Computed values

Formula & Space group & Case & Functional & Result & observed \\
\hline
cubic TaKO3 & Pm-3m & Pm-3m starting model & PET-OMAD-S (machine-learned potential) & minimum optical phonon frequency ω_min at the Γ point (imaginary modes negative) 107.6 cm^-1; mean coefficient of linear thermal expansion at T = 300 K 6.920 ppm/°C; Grüneisen coefficient at a temperature of 300 K 1.504; heat capacity at 300 K under constant pressure 102.50 J/(mol K); 298.15 K entropy 111.90 J/(mol K) & linear thermal expansion coefficient 6.7 10⁻⁶/K (cubic perovskite, single crystal), Grüneisen parameter 1.4 (cubic perovskite, 298 K), heat capacity 100 J/(mol K) (powder, 303.15 K, differential scanning calorimetry) \\
tetragonal NiK2Cl4 & P4/mmm & - & GGA-PBEsol & minimum optical phonon frequency ω_min at the Γ point (imaginary modes negative) 83.81 cm^-1; mean coefficient of linear thermal expansion at T = 300 K 43.96 ppm/°C; basal-plane linear expansion coefficient α_⊥ at 300 K 35.85 ppm/°C; c-axis coefficient of thermal expansion (CTE) at 300 K 60.17 ppm/°C; Grüneisen coefficient at a temperature of 300 K 1.375; heat capacity at 300 K under constant pressure 173.04 J/(mol K) & - \\